Mg2SnS4 (I-42m), biaxially strained by +1.2% in the (100) plane
functional: DFT-r2SCAN
mean atomic volume: 25.6 Å3/atom

Sr2Ag7 (R-3m)
functional: DFT-r2SCAN
mean atomic volume: 22.4 Å3/atom

Mg2AgAu4Zn (P4/mmm)
functional: DFT-r2SCAN
mean atomic volume: 16.9 Å3/atom

CeAgGe (P63mc)
functional: MACE-MPA-0 (machine-learned potential)
mean atomic volume: 22.8 Å3/atom
measured: volume 22.98 Å³/atom (diffraction)